{"compound": "Ba3Mo2O9", "space_group": "C2/c, monoclinic", "method": "HSEsol", "total magnetic moment per atom [Bohr magnetons per atom]": 0.00}
{"compound": "AlN", "system": "beryllium–calcium defect pair (Be_Al–Ca_Al)", "method": "HSE", "net magnetic moment of the defect with charge 0 [Bohr magnetons]": 0, "net magnetic moment of the defect with charge -1 [Bohr magnetons]": 1, "net magnetic moment of the defect with charge -2 [Bohr magnetons]": 0}
{"compound": "a-Si0.58Al0.33Ti0.09O1.84", "method": "r²SCAN+rVV10", "remark": "a learned potential made the glass; this method failed its lab check; its conductivities tend to be low", "thermal conductivity (Allen-Feldman, 100 K) [W/(m·K)]": 0.449, "thermal conductivity (Allen-Feldman, 150 K) [W/(m·K)]": 0.632, "thermal conductivity (Allen-Feldman, 200 K) [W/(m·K)]": 0.762, "thermal conductivity (Allen-Feldman, 250 K) [W/(m·K)]": 0.856, "thermal conductivity (Allen-Feldman, 400 K) [W/(m·K)]": 1.02, "thermal conductivity (Allen-Feldman, 500 K) [W/(m·K)]": 1.08}
{"compound": "LaInN2", "space_group": "Pnma, orthorhombic", "method": "HSE", "formation energy per atom [eV atom⁻¹]": -0.63}
{"compound": "CdSbAs", "space_group": "R3m, rhombohedral", "method": "r²SCAN, from the optical spectrum", "intraband plasma frequency [eV]": 6.27}
{"compound": "Y2RuAu", "space_group": "Fm-3m, cubic", "method": "r²SCAN", "mean Bader atomic volume of yttrium [Å^3]": 14.9, "mean Bader atomic volume of ruthenium [Å^3]": 27.4, "mean Bader atomic volume of gold [Å^3]": 27.6}
{"compound": "La6Co13Sb", "space_group": "I4/mcm, tetragonal", "method": "r²SCAN", "mean Bader atomic volume of lanthanum [Å^3]": 26.2, "mean Bader atomic volume of cobalt [Å^3]": 13.9, "mean Bader atomic volume of antimony [Å^3]": 41.2}
{"compound": "ZnNbF6", "space_group": "P312, trigonal", "system": "+2.4% biaxial strain in the (0001) plane", "method": "r²SCAN", "ε_⊥ (normal to the (0001) plane) [%]": -1.849}
{"compound": "Hf2N2Se", "space_group": "P6_3/mmc, hexagonal", "method": "r²SCAN shifted to the HSE06 gap", "ordinary refractive index at 589 nm": 2.94, "refractive index along the c axis at 589 nm": 3.06}
{"compound": "Rh2ZnTe", "space_group": "R-3m, rhombohedral", "method": "r²SCAN", "total magnetic moment per atom [Bohr magnetons per atom]": 0.00}
{"compound": "Cu4O3", "space_group": "I41/amd", "method": "r²SCAN", "maximum magnetic moment on an individual atom [Bohr magnetons]": 0.57, "saturation magnetization [T]": 0.00, "ferromagnetic stabilization energy relative to the lowest competing magnetic order [meV per magnetic atom]": -30.1, "lab value": "ordered moment 0.46 μB (for Cu, on Cu²⁺, the only magnetic site, by neutron diffraction, on a natural single crystal)"}
{"compound": "Ag5In", "space_group": "Cmmm, orthorhombic", "method": "r²SCAN", "ε″ (interband, 0.5 eV)": 79, "ε″ (interband, 0.75 eV)": 29, "ε″ (interband, 1 eV)": 18, "ε″ (interband, 1.25 eV)": 9.7, "ε″ (interband, 1.5 eV)": 5.7, "ε″ (interband, 2 eV)": 4.0}